First-principles data

Mn2Fe2Se5 (Cm) (transition: Curie) was studied in r2SCAN linear response, where its Curie-Weiss temperature from linear response equals -2008 K.

K2CuFeCl6 (P4/mnc, tetragonal) (transition: Néel) was studied in r2SCAN linear response, where its Curie-Weiss temperature from linear response equals -177 K.

Within r2SCAN linear response, CrTcF8 (C2/c, monoclinic) (transition: Néel) is found to have a Curie-Weiss temperature from linear response of 16 K.

Within r2SCAN linear response, Li2ReO3 (C2/m, monoclinic) is found to have a Curie-Weiss temperature from linear response of -985 K.

Fe7Ge (Im-3m) (transition: Curie) was studied in PBE linear response, where its Curie-Weiss temperature from linear response equals 1519 K and its width of the magnon spectrum calculated by linear response equals 783 meV.

Within PBE+U linear response, Mn2MoCl7 (P1, triclinic) (transition: Curie) is found to have a Curie-Weiss temperature from linear response of -79 K.

Within r2SCAN linear response, BaCo3O6 (P6_3/m, hexagonal) (transition: Néel) is found to have a Curie-Weiss temperature from linear response of 86 K, a width of the magnon spectrum calculated by linear response of 62 meV and a spin-wave speed c from linear-response exchange parameters of 4.2 km s⁻¹.

Within r2SCAN linear response, K3Fe2Cl9 (C2) (transition: Néel) is found to have a Curie-Weiss temperature from linear response of -336 K, a width of the magnon spectrum calculated by linear response of 26 meV and a spin-wave speed c from linear-response exchange parameters of 11.3 km s⁻¹.

Within PBE+U linear response, FeTa2O6 (iron(II) tantalate) (P4_2/mnm, tetragonal) (transition: Curie) is found to have a Curie-Weiss temperature from linear response of -9 K. In experiments on FeTa2O6 (P42/mnm), the Curie-Weiss temperature is -8.3 K (roughly, from the magnetic susceptibility, on a single crystal).

Rb3VNF5 (I4/m) (transition: Néel) was studied in PBE+U linear response, where its Curie-Weiss temperature from linear response equals -842 K.

Ba2FeWO6 (P4mm, tetragonal) (transition: Néel) was studied in r2SCAN linear response, where its Curie-Weiss temperature from linear response equals -325 K.

Within r2SCAN linear response, Fe8N (I4/mmm, tetragonal) (transition: Curie) is found to have a Curie-Weiss temperature from linear response of 2301 K, a width of the magnon spectrum calculated by linear response of 891 meV and a magnon stiffness (linear response) of 442 meV Å².

Within r2SCAN linear response, wurtzite MnO (P63mc) is found to have a Curie-Weiss temperature from linear response of -1145 K. Experiment gives MnO (fcc, Fm-3m) a Curie-Weiss temperature of -610 K.

LiTl2FeCl6 (P4/mbm, tetragonal) (transition: Néel) was studied in r2SCAN linear response, where its Curie-Weiss temperature from linear response equals -496 K, its width of the magnon spectrum calculated by linear response equals 58 meV and its spin-wave speed c from linear-response exchange parameters equals 29.9 km s⁻¹.

Within r2SCAN linear response, LiMnBi (P4/nmm) is found to have a Curie-Weiss temperature from linear response of -2053 K.

Within r2SCAN linear response, FeF3 (P6/mmm) is found to have a Curie-Weiss temperature from linear response of -682 K. In experiments on it, the Curie-Weiss temperature is -600 K (hexagonal tungsten bronze, approximate value).